C₃H₇NO (P1̄, #2) by r2SCAN+rVV10 -> calculated band gap 4.65 eV
Sb₈Te₉ (R3̄m, #166), holes by r2SCAN with spin–orbit coupling (remark: The undoped crystal's own electrons and holes change the coefficient by 10 μV/K or more up to 10¹⁹ per cm³ at 300 K, up to 10²⁰ at 600 K and up to 10²⁰ at 900 K, and the second set's often at heavier doping and lower temperature too. Those values, of which some even have their sign reversed, hang on the overlap, and on giving electrons and holes the same relaxation time. r2SCAN can close a real gap. HSE06 gives these bands no gap) -> Seebeck coefficient at 900 K and a carrier concentration of 1e+20 cm⁻³ 61 μV K⁻¹
Ca2SnN (P21/m) by hybrid DFT (HSE06) -> calculated band gap 0.00 eV
Fr₃Pt₂O₄ (francium platinum oxide) (Cmcm, #63) by DFT (r2SCAN) -> mh* along c 0.96 m_0, hole mass along the b-axis 9.2 m_0, mh* along a 19 m_0
Fm-3m YB12(110) on R-3c Cr2O3(01-12) by r2SCAN+rVV10 with HSE06 band edges (remark: this method failed a lab check: a barrier's change between two metals on one substrate) -> electron injection barrier 1.59 eV, hole injection barrier 2.96 eV
AuCl₂I₂Rb (P2₁/c, #14) by r2SCAN+rVV10 -> ΔEf -0.85 eV per atom
VMnPd4 (Pmmm) by DFT (r2SCAN) -> ΔEf -0.35 eV per atom
TmCoO3 (Pnma) by r2SCAN+U -> volume 9.9 A^3/atom; vs experimental value: volume 10.13 Å³/atom (diffraction)
As₂SbSr₄ (I4̄2d, #122) by r2SCAN+rVV10 -> shortest Sr–As bond length 3.12 Å, shortest Sr–Sb bond length 3.27 Å
O₃Rh₂(II) by r2SCAN shifted to the HSE06 gap -> n(0) 3.24, electronic dielectric constant 10.5, refractive index at 589 nm 3.63, Δn(λ → ∞) 0.257, refractive-index anisotropy at 589 nm 0.360, absorption threshold for vertical transitions at α = 1 μm⁻¹ 2.59 eV
Si(111)/Ca₅Ge₃ interface by DFT (r2SCAN) -> interfacial energy 0.39 J/m^2
AlTaO₄ (aluminum tantalum oxide) (I4₁/a, #88), at 300 K by DFT (r2SCAN) -> wavenumber below which modes carry 50% of the heat in a polycrystal with 100 nm grains 99 1/cm, wavenumber below which modes carry 90% of the heat in a polycrystal with 100 nm grains 412 1/cm
Ba4CaSe5 (R-3m), at 600 K by r2SCAN+rVV10 -> phononic part of the thermal conductivity 1.8 W/m·K, κ_lat without phonon-isotope scattering 1.8 W/m·K, lattice thermal conductivity including grain-boundary scattering (100 nm grains) 1.5 W/m·K, lattice thermal diffusivity 1.5 mm²/s, isochoric volumetric heat capacity 1.21 MJ/(m³ K), anharmonic phonon linewidth as a percentage of phonon frequency (weighted by heat capacity) 3.1
ordered Ba₀.₇₅Ca₀.₂₅Te (Cmmm, #65) by r2SCAN+rVV10 -> calculated band gap 1.83 eV
ZnIn₂Se₄ (zinc indium selenide) (P3m1, #156) by r2SCAN+rVV10 -> effective mass of electrons 0.10 m_0
intermetallic Hf₄Cu₃ (I4/mmm, #139) by PET-OMAD-S (machine-learned potential) (remark: without LO-TO splitting) -> highest-frequency Γ mode without LO–TO splitting 178 1/cm